Bulk modulus, by material and method

TiS2 (P-3m1): calculated: vdW-DF-C09 48.33 GPa; PBE+D3(BJ) 45.99 GPa; DFT (LDA) 51.66 GPa; DFT-r2SCAN 31 GPa; optB88-vdW 44.89 GPa | experiment: 45.9 GPa (by x-ray diffraction under pressure)
alpha-Bi2O3 (P21/c): calculated: r2SCAN+D4 62 GPa; DFT-r2SCAN 54 GPa; r2SCAN+U 55 GPa; r2SCAN+rVV10 68 GPa; DFT-PBEsol 65 GPa | experiment: 85.4 GPa (alpha, monoclinic, powder, 300 K, high-pressure synchrotron XRD)
CoP3 (Im-3): calculated: PBE0 161 GPa; DFT-HSE06 160 GPa; r2SCAN0 160 GPa; DFT-PBE 150 GPa; DFT (LDA) 175 GPa; vdW-DF-cx 160 GPa; DFT-PBEsol 167 GPa; PET-MAD, Reuss's bound at 300 K, on a structure that the potential relaxed and DFT didn't 127 GPa | experiment: 152 GPa (skutterudite)
Mg3Sb2 (P-3m1): calculated: DFT-PBE 42.13 GPa; DFT-r2SCAN 46 GPa; DFT-PBEsol 45.42 GPa; PBEsol+SOC 44.81 GPa; r2SCAN+D3(BJ) 48.59 GPa; SevenNet-l3i5+D3(BJ) (machine-learned potential) 47.28 GPa; DFT (LDA) 47.6 GPa; LAK 43.04 GPa | experiment: 36.4 GPa (resonant ultrasound spectroscopy)
Ti (P6/mmm): calculated: MEAM (force field) 105.3 GPa; DFT-PBE 118.3 GPa; PET-OMat-S (machine-learned potential) 106 GPa; DFT (LDA) 126.8 GPa; DFT-PBEsol 119.9 GPa; PET-OMAD-S (machine-learned potential) 101.9 GPa; DFT-r2SCAN 118.5 GPa; rev-vdW-DF2 118.1 GPa | experiment: 111 GPa (polycrystal, resonant ultrasound); 107 GPa (equation of state from high pressure-temperature diffraction); 138 GPa (ω)
normal spinel Zn2SnO4: calculated: DFT-PBEsol 167.1 GPa; DFT-r2SCAN 174 GPa; MACE-MPA-0 (machine-learned potential) 152.6 GPa | experiment: 150 GPa (inverse cubic spinel, 300 K, high-pressure synchrotron powder XRD)
Ba2FeReO6 (Fm-3m): calculated: DFT-r2SCAN 160 GPa | experiment: 152 GPa (powder, 295 K, synchrotron XRD in a diamond anvil cell to about 30 GPa)
B6O (R-3m): calculated: PBE0 242 GPa; DFT-PBEsol 233 GPa; AFQMC on the volume (with the RPA's size correction and r2SCAN's curve) 233 GPa; rev-vdW-DF2 229 GPa; DFT-HSE06 241 GPa; vdW-DF-cx 227 GPa; DFT-r2SCAN 237 GPa; DFT (LDA) 244 GPa | experiment: 180 GPa; 181 GPa; 223 GPa (ceramic, 298 K, with <1% boron, extrapolated to zero porosity); 230 GPa (polycrystal)
FeF2 (P42/mnm): calculated: SevenNet-l3i5 (machine-learned potential) 103 GPa; MACE-MPA-0 (machine-learned potential) 103.7 GPa; DFT-PBEsol 110.1 GPa; DFT-r2SCAN 112.7 GPa; PET-OMat-S (machine-learned potential) 93.07 GPa | experiment: 103.7 GPa (298 K, from measured elastic constants)
LiBaF3 (Pm-3m): calculated: DFT-PBEsol 79.69 GPa; PBE+D3 70.72 GPa; DFT-r2SCAN 80 GPa; SevenNet-0+D3(BJ) (machine-learned potential) 67.53 GPa | experiment: 74.24 GPa (cubic, 293 K, adiabatic, from single-crystal elastic constants, ultrasonic pulse); 75.9 GPa (powder, equation of state from high-pressure diffraction)
gypsum (CaSO4·2H2O): calculated: r2SCAN+rVV10 51 GPa | experiment: 42.5 GPa (gypsum, isotropic polycrystalline average); 42 GPa (gypsum, equation of state)